First-principles data

compound  space group  case  theory  remark  result  measured
Sr2CaO3(10-12) slab  P-3m1, No. 164  top layer Sr2CaO3, then Sr2CaO3, from the bulk band edges  DFT-r2SCAN  -  surface electron affinity 0.22 eV  -
CsLiTeCl6(11-20) slab  P312, No. 149  9.9 Å slab  WC  -  surface electron affinity 4.92 eV  -
Ga3TeSeS  -  sheet  DFT-PBEsol  doubtful  electron affinity 3.77 eV  -
YCuZnAs2(10-12) slab  P3m1, No. 156  top layer As, then Zn, from the bulk band edges  DFT-r2SCAN  -  surface electron affinity 3.92 eV  -
cubic cesium antimonide(100) slab  Fm-3m, No. 225  top layer a half-occupied layer of Cs, then CsSb, from the bulk band edges  r²SCAN+rVV10  The ionisation energy lies outside the usual range, so it may be wrong  surface electron affinity 0.26 eV  Cs3Sb (Fm-3m): surface electron affinity 0.45 eV (film, model fit to photoemission yield)
Ga4SbAs3(210) slab  P-43m, No. 215  top layer a half-occupied layer of Ga, then Ga and 2 As, from the bulk band edges  DFT-HSE06  -  surface electron affinity 4.19 eV  -
In4GeSb2Te  I-42m  (001) surface, ending in half a plane of In over GeTe, from the bulk band edges  DFT-HSE06  -  surface electron affinity 4.23 eV  -
Li3Sr2NbN4(001) slab  Pnnm, No. 58  top layer Li2SrN2, then Li2Sr2Nb2N4, from the bulk band edges  DFT-r2SCAN  -  surface electron affinity 0.49 eV  -
BaAlSnH(11-20) slab  P3m1, No. 156  4.6 Å slab  DFT-HSE06  -  surface electron affinity 3.00 eV  -
Ti3Pt2NiGe3  Imm2  (010) surface, 12.3 Å film  DFT-PBEsol  -  surface electron affinity 4.27 eV  -
ScPoBr  Pmmn, No. 59  sheet, N = 2 layers  HSE06+D3  -  surface electron affinity 4.12 eV  -
perrierite-type Sr4Ti5Si4O22(010) slab  C2/m, No. 12  top layer a half-occupied layer of Ti2O12, then Sr4Ti3Si4O10, from the bulk band edges  DFT-HSE06  -  surface electron affinity 4.49 eV  -
InGaS2Se(010) slab  Cm, No. 8  3.8 Å slab  DFT-r2SCAN  -  surface electron affinity 3.71 eV  -
sodium chromate(001) slab  Cmcm, No. 63  top layer a half-occupied layer of Na, then O, from the bulk band edges  DFT-r2SCAN  -  surface electron affinity 3.30 eV  -
Cu2InAlSe3S(100) slab  P1, No. 1  top layer Se, then In, Se and Al, from the bulk band edges  DFT-HSE06  -  surface electron affinity 4.24 eV  -
Cs2KVF6(01-12) slab  R-3m, No. 166  top layer F, then 2 Cs, from the bulk band edges  DFT-HSE06  -  surface electron affinity 1.13 eV  -
SiP  R3m  sheet, 1 layer  DFT (LDA)  -  surface electron affinity 4.82 eV  -
HfSnPtSe6  -  sheet  HISS  -  electron affinity 4.61 eV  -
Bi2Sb2S3Te3  -  sheet  DFT-HSE06  -  electron affinity 4.87 eV  -
In4AlAs2Sb3  Imm2  (100) surface, 8.9 Å film  DFT-HSE06  -  surface electron affinity 3.68 eV  -
KZnP  -  (11-20) film, about 8 Å thick, with Cs for the outermost K  DFT-HSE06  -  electron affinity 1.44 eV  -
RbTlAu2I4(001) slab  I222, No. 23  4.3 Å slab  DFT-r2SCAN  -  surface electron affinity 2.79 eV  -
Tl2Cu2Hf3Se8  C2/m  (100) surface, ending in Se over Tl, from the bulk band edges  DFT-HSE06  -  surface electron affinity 4.45 eV  -
BiSF  Pnma, No. 62  sheet, 1L nanosheet  DFT (LDA)  -  surface electron affinity 4.34 eV  -
Fe3Al2Si3  P-1  (10-1) surface, ending in FeAl over Si, from the bulk band edges  DFT-r2SCAN  -  surface electron affinity 3.86 eV  -
Ag3SbF12  P-1  (001) surface, ending in half a plane of F over F and F, from the bulk band edges  DFT-r2SCAN  -  surface electron affinity 7.71 eV  -
In5As2Sb3(010) slab  Imm2, No. 44  11.2 Å slab  rMS-RPBEl  -  surface electron affinity 4.11 eV  -
Zn2SnSiAs4  I-42m  (110) surface, ending in half a plane of Zn over As, from the bulk band edges  DFT-HSE06  -  surface electron affinity 4.18 eV  -
MnVO4  Imma  (001) surface, ending in 2 O over V, from the bulk band edges  r²SCAN+U  -  surface electron affinity 6.09 eV  -
GeVTe6(20-1) slab  C2/m, No. 12  top layer Te, then Te and Te, from the bulk band edges  DFT-HSE06  -  surface electron affinity 4.41 eV  -
strontium cobalt tungstate(10-1) slab  P21/c, No. 14  top layer O, then O and O, from the bulk band edges  DFT-HSE06  -  surface electron affinity 3.03 eV  -
SrCu2O3(001) slab  Cmmm, No. 65  top layer a half-occupied layer of Sr, then Cu2O3, from the bulk band edges  DFT-r2SCAN  -  surface electron affinity 0.90 eV  -